[PET-OMat-S (machine-learned potential)] Ba₂MgAu [P4/mmm, #123]: Hill shear modulus = 11.25 GPa, E_VRH = 28.82 GPa, elastic constant C11 = 36.65 GPa, elastic constant C12 = 16.29 GPa, elastic constant C13 = 15.85 GPa, elastic constant C33 = 29.01 GPa
[r2SCAN] Rh5ZnGa6 [Immm]: electric field gradient Vzz at Zn = 8.63 ×10²¹ V/m², EFG asymmetry parameter η at the Zn site = 0.67, Zn quadrupolar coupling magnitude = 25.5 MHz, frequency of the uppermost Zn NQR line = 7.12 MHz
[DD-RSH-CAM with spin-orbit coupling] ordered Ga₀.₅Al₁.₅O₃ [R3, #146]: calculated VBM–CBM gap = 8.65 eV; vs experiment: Ga0.5Al1.5O3 (alloy, R-3c): band gap = 7.88 eV (film, XPS energy-loss onset)
[r²SCAN+rVV10] RbYbSb [P4/nmm, #129]: formation enthalpy = -0.92 eV atom⁻¹
[r2SCAN] ordered Rb₀.₃₇₅K₀.₆₂₅H [R3̄m, #166], temp. 300 K: cubic anharmonic force as a percentage of the harmonic force at classical thermal displacements = 27, percentage contribution of four-phonon processes to the scattering of heat-carrying phonons = 14
[r2SCAN] LT-zirconium(IV) molybdate (remark: signs depend on the cell's orientation): electronic contribution to the electro-optic coefficient r23 = 0.04 pm/V, electronic contribution to the electro-optic coefficient r33 = 0.88 pm/V, electronic contribution to the electro-optic coefficient r42 = 0.04 pm/V, electronic contribution to the electro-optic coefficient r13 = 0.15 pm/V, electronic contribution to the electro-optic coefficient r51 = 0.15 pm/V
[r²SCAN+U+rVV10] Na₂Co(H₂P₂O₇)₂·4H₂O [P2₁/m, #11]: highest spin moment in any atom-centred sphere = 2.65 μ_B
[r2SCAN] VWMo₆ [Cmmm, #65]: bulk elastic modulus = 270 GPa
[MPB, on r²SCAN+rVV10 with the gap of HSE06] Be3SiS5 [C2221]: shortest wavelength with anomalous dispersion in a waveguide = 580 nm
[r2SCAN] ordered BaIn₀.₅Ga₃.₅ [P4̄m2, #115]: ħω_p = 3.96 eV, vF,rms = 7.47 ×10⁵ m/s, interconnect figure of merit ρλ = 25.6 ×10⁻¹⁶ Ω m², minimum unscreened plasma frequency = 2.59 eV, maximum plasma energy ħω_p = 4.50 eV, ρ × λ (best axis) = 20.7 ×10⁻¹⁶ Ω m²
[r²SCAN+rVV10] CuCo(SCN)₄ [P2/m, #10] (remark: the magnetic order is undecided): net spin moment = 0.14 μB/atom
[r2SCAN] LiLa(CN₂)₂ [P2₁/m, #11]: electron density-of-states effective mass = 4.2 m₀, CB effective density of states at 300 K = 2.2e+20 per cm³, energy separation to the next conduction band = 0.06 eV, hole effective mass = 1.3 m₀, mdh* = 1.3 m₀, effective density of states in the valence band at 300 K = 3.8e+19 per cm³
[HSE06+D3] AgCuZnGeTe₄ [I4̄, #82]: calculated direct band gap = 0.53 eV, calculated Eg (with SOC) = 0.27 eV, theoretical density = 6.18 g/cm3, energy relative to the most stable decomposition products = 30 meV atom⁻¹
[HSE03] ZrMoSe3Te [P3m1], +0.5% biaxial strain in the (0001) plane: DOS near EF (about ±0.2 eV) = 0.270 states/eV per atom
[PBEsol] Co₂IrAl₃ [P4/mmm, #123]: lowest ω_opt(Γ) (< 0 if imaginary) = 126.6 cm-1
[r2SCAN] Sr₂Al₇ [P3̄m1, #164]: real part of the dielectric function at 633 nm = -10, dielectric loss factor ε″ at 633 nm wavelength = 32